First-principles data

[r2SCAN] CaCuGe (P63/mmc): theoretical density = 4.75 g/cm^3, E_compound − E_competing phases = 28 meV/atom, E_coh per atom = 3.77 eV/atom, total DOS at the Fermi energy = 0.49 per eV per atom
[r2SCAN] CdNaSi (P4/nmm, #129): mean atomic volume = 23.0 Å^3/atom
[r2SCAN] I₃Tc (Pmmn, #59): maximum local moment m_max = 1.29 μB, magnetisation μ_0M = 0.00 T, energy gain of the FM state over the most stable alternative spin configuration = -63 meV per magnetic atom
[r2SCAN+rVV10] LiV2F7 (C2221) (remark: the magnetic order is undecided): magnetization M = 0.40 Bohr magnetons per atom
[PBEsol] zincblende InP, -1% (001) biaxial strain: mean atomic volume = 25.2 Å^3/atom; vs observed: unstrained InP (F-43m): volume 25.41 Å³/atom (diffraction)
[WC] ClNZr, ultrathin sheet: lowest ω_opt(Γ) (< 0 if imaginary) = 66.36 cm⁻¹
[HSE06] Te₂TlY (R-3m, #166): computed bandgap energy = 1.18 eV
[a calculation of effective masses (r2SCAN on HSE06's structure, without spin-orbit coupling)] KLaO2 (R-3m): hole effective mass in the lightest direction = 2.30 m0, highest hole effective mass in any crystal direction = 8.73 m0, energy separation between the highest and second-highest valence bands at the VBM k-point = 0.02 eV, minimum energy separation to the next conduction band for states near the CBM = 1.43 eV, smallest separation ΔE_min to the next band for near-edge hole states = 0.00 eV
[LDA] 3R graphite (C), ultrathin sheet, 2 monolayers: energy of cleavage = 0.16 J/m²
[r2SCAN] Au₂F₆Th (P-62m, #189): theoretical density = 9.25 g/cm^3, E_compound − E_competing phases = 284 meV/atom, E_coh per atom = 4.55 eV/atom
[PW91] antifluorite Na₂S (Fm-3m, #225), +3% (110) biaxial strain: mean atomic volume = 24.5 Å^3/atom; vs observed: unstrained Na2S (Fm-3m): volume 23.39 Å³/atom (diffraction)
[r2SCAN+rVV10] CuO₄Re (Cmcm, #63): magnetization M = 0.00 Bohr magnetons per atom